Computed values

compound & symmetry & case & method & remark & result & experiment \\
\hline
Ba2TeSe & R-3m & - & DFT-HSE06 & - & calculated E_g 2.39 eV & - \\
monoclinic RhNaF5 & C2/c & - & DFT-HSE06 & - & largest magnitude of the magnetisation integrated over one Rh-centred atomic sphere 0.59 Bohr magnetons & - \\
Sr3LaNb3O12 & R3 & - & DFT-HSE06 & - & calculated E_g^dir 4.87 eV; calculated energy gap including spin-orbit interaction 4.72 eV & - \\
cubic InP & F-43m & point defect V_In & DFT-HSE06 & v_In can rearrange into a lower defect; another spin is within 0.1 eV & total spin moment for q = -1 2 Bohr magnetons & - \\
alpha-oxygen (O) & - & -4.5% biaxial strain parallel to (100), zero out-of-plane strain & DFT (LDA) & doubtful: the cells may differ in a second way, such as a distortion that only some of them made, so their differences needn't come from the stated change & directional harmonic mean hole mass ⟨1/m_h*⟩⁻¹ 3.227 m_e; elastic strain energy 8.244 meV/atom; mean in-plane normal stress in the tension-positive convention -1.445 GPa & - \\
NASICON-type KSn2P3O12 & - & - & DFT-r2SCAN & - & average K vibrational frequency ω_av 116 cm-1; average Sn vibrational frequency ω_av 215 cm-1; average P vibrational frequency ω_av 657 cm-1; average O vibrational frequency ω_av 515 cm-1 & - \\
β1-Cu3Al & Fm-3m & - & rSCAN & doubtful: it includes the strain energy of another functional's geometry & enthalpy of formation -0.17 eV per atom & Cu3Al (phase not stated): formation enthalpy -16.8 kcal/mol (298 K) \\
tetragonal Bi3La & I4/mmm & - & r²SCAN+rVV10 & - & bulk modulus B_0 57 GPa & - \\
orthorhombic HgBr2 & Cmc21 & - & r²SCAN+D3(BJ) & doubtful & cell parameter a 4.496 angstrom; mean nearest-neighbour distance 2.500 angstrom & a = 4.628, b = 6.802, c = 12.476 Å (diffraction, on the paper's own axes) \\
monoclinic Al14Mg3O24 & Cm & point defect F_O, lattice site 2a (0.27 0 0.63), growth environment most favourable for its incorporation & r²SCAN with HSE06 band edges & further charges may be stable & formation energy in the +1 charge state with the Fermi level at the valence band maximum -4.03 eV; formation energy in the -1 charge state with the Fermi level at the valence band maximum 8.84 eV & - \\
monoclinic Ca3P2O8 & P21/c & (010)-oriented surface & DFT-r2SCAN & perhaps lowered by a distortion & surface formation energy 0.70 J/m^2 & - \\
orthorhombic Sn2Fe5Si & Cmmm & uniaxial strain ∥ [010]: +3%, transverse dimensions constant & DFT-r2SCAN & not the ground state; doubtful: it relaxed to a cell whose proportions differ from the given one's by over 8% & density of states N(E) averaged over approximately E_F ± 0.4 eV 0.724 states/eV per atom; spin polarisation of the electronic states near the Fermi level -33.89 %; maximum spin magnetic moment on a single atom 2.901 Bohr magnetons; elastic strain energy 5.106 meV/atom; longitudinal stress in uniaxial tension (+) or compression (−) 3.593 GPa & - \\
rock-salt HoS & - & (110)-oriented surface, top layer a half layer of HoS, then HoS & DFT-r2SCAN & - & work function Φ 2.26 eV & - \\
MgZr3Pt2AuAl2 & Amm2 & - & PET-OMat-S (machine-learned potential) & - & lowest Γ-point phonon frequency excluding acoustic modes (imaginary reported as negative) 77.14 cm-1 & - \\
orthorhombic IrV2B2 & Pnnm & - & DFT-r2SCAN & - & elastic stiffness constant C11 530 GPa; elastic stiffness constant C12 140 GPa; elastic stiffness constant C13 256 GPa; elastic stiffness constant C22 585 GPa; elastic stiffness constant C23 253 GPa; elastic stiffness constant C33 314 GPa & - \\
trigonal Pd2Co5Fe3 & P3m1 & - & DFT-r2SCAN & - & density of states N(E) averaged over approximately E_F ± 0.4 eV 0.967 states/eV per atom; spin polarisation of the electronic states near the Fermi level -72.43 %; maximum spin magnetic moment on a single atom 2.878 Bohr magnetons & - \\
tetragonal FeMn2Ti3 & P4/mmm & - & DFT-r2SCAN & doubtful & lowest Γ-point phonon frequency excluding acoustic modes (imaginary reported as negative) -61.98 cm-1 & - \\
Cd6FeO8 & I4/mmm & - & r²SCAN+U & - & shortest Fe–O distance 1.91 angstrom; shortest Cd–O distance 2.30 angstrom & - \\
cubic C(111)/cubic SiC2N4(111) interface & - & - & r²SCAN+rVV10 & - & minimum atom–atom distance between film and substrate 1.43 angstrom & - \\
tetragonal SnMgAu2Sr & I-4m2 & using the SrAu2ZnSn cell parameters & DFT-r2SCAN & - & calculated E_g 0.00 eV & - \\
cubic InAuTi & F-43m & - & DFT-r2SCAN & - & position of the strongest Raman peak 198 cm-1; % of total integrated Raman intensity in the dominant peak 84; Raman efficiency dS/dΩ of the most intense line 28000 ×10⁻⁹ per cm per sr; total Raman scattering efficiency 33000 ×10⁻⁹ per cm per sr; average electronic permittivity ε_el 24.73 & - \\
Tl2BaTe2 & R-3m & - & HSE06+D3 & - & enthalpy of formation -0.98 eV per atom & - \\
Pt3Al & Pm-3m & - & DFT (LDA) & - & lowest Γ-point phonon frequency excluding acoustic modes (imaginary reported as negative) 103.2 cm-1 & - \\
monoclinic FeCrSc2Si2C & Cm & - & DFT-r2SCAN & - & elastic stiffness constant C46 -0.2 GPa & - \\